DFT results

We ran r2SCANh on Ga2Al4P3As3 [Pmm2, orthorhombic] and found that its computed largest E_g near the Fermi energy is 2.103 eV and its computed E_LUMO − E_HOMO is 2.103 eV.
We ran r²SCAN on a (311) slab of LiMgAuSn [F-43m, cubic] (terminated by Li over Sn) and found that its E_vac − E_F is 3.51 eV.
We ran r2SCAN+rVV10 on Bi2MgS4 [R-3m, rhombohedral] and found that its average Bi Bader charge is 1.32 e, its average Mg Bader charge is 1.70 e and its average S Bader charge is -1.09 e.
When YPt4Ga2Al [R-3m, rhombohedral] is calculated with r²SCAN, the plasma frequency is 5.11 eV, the Fermi velocity v_F (rms) is 8.84 ×10⁵ m/s, the ρ_0λ product is 17.4 ×10⁻¹⁶ Ω m², the minimum plasma frequency is 3.65 eV, the ω_p,max is 5.70 eV and the ρλ product along the best axis is 13.8 ×10⁻¹⁶ Ω m².
We ran TM on MnP-type palladium monosilicide and found that its density of states N(E) averaged over approximately E_F ± 0.2 eV is 0.293 states/eV per atom.
When NaYbAs2O7 [C2, monoclinic] is calculated with r2SCAN shifted to the HSE06 gap, the static index of refraction (electronic only) is 1.61, the optical dielectric constant is 2.58, the optical constant n at 589 nm is 1.62, the long-wavelength birefringence is 0.022, the birefringence Δn at 589 nm is 0.022 and the ν_d is 81.
When a Ti-site vacancy in ordered TiRhSb0.5As0.5 [Pm, monoclinic] (site 1b at 0.63 0.5 0.88) is calculated with r2SCAN with HSE06 band edges (remark: further charges may be stable), the unpaired-spin count for q = +2 is 0.00, the unpaired-spin count for q = +1 is 1, the unpaired-spin count for q = -3 is 1 and the unpaired-spin count for q = -4 is 0.00.
When Mg6Al7 [R-3m, rhombohedral] is calculated with r²SCAN, the number of electrons outside the atoms per formula unit is 0.35.
We ran HSE06 on CdSiP2 [I-42d] (+3.6% uniaxial strain along [110], other dimensions held) and found that its computed min. direct gap is 1.921 eV. As measured, unstrained CdSiP2 (chalcopyrite, I-42d) has a smallest direct gap of 2.75 eV (300 K, A, B, C transitions unresolved, electroreflectance).
We ran SevenNet-0 (machine-learned potential) on LiGaSSe [I212121, orthorhombic] (-3% biaxial strain in the (010) plane, other dimensions held) (remark: without LO-TO splitting) and found that its highest phonon wavenumber at q = 0 (without LO–TO splitting) is 348 1/cm.
We ran r2SCAN+U on Sr3Mn2ScO9 [P-3m1] and found that its DOS(E_F) is 0.23 per eV per atom.
We ran r2SCAN+U on NiPd(BO3)2 [R-3, rhombohedral] and found that its closest B–O contact distance is 1.37 Å, its closest Pd–O contact distance is 2.01 Å and its closest Ni–O contact distance is 2.06 Å.
We ran r²SCAN on a neutral Nb-site vacancy in NbRh3 [Pm-3m, cubic] (Nb-rich) and found that its energy of formation is 4.26 eV.
When SrMg2Bi2 [P-3m1, trigonal] (at 300 K) is calculated with r2SCAN+rVV10, the 3rd-order/2nd-order force ratio in percent for thermal displacements with classical statistics is 21, the four-phonon percentage of the total scattering rate of heat-carrying phonons is 12 and the coherence contribution to lattice thermal conductivity in percent is 1.
We ran r2SCAN+rVV10 on Cd(H2PO3)2·H2O [P-1, triclinic] and found that its atomic volume is 10.1 Å3/atom. As measured, Cd(H2PO3)2·H2O (P-1) has a volume of 10.47 Å³/atom (diffraction).
When Nb3Mo5 [Cmmm, orthorhombic] is calculated with PBEsol, the lowest zone-center optical phonon frequency (negative if imaginary) is 173.7 1/cm, the electron-phonon mass enhancement parameter λ is 0.270 and the electronic mean free path at T = 300 K is 16.77 nm.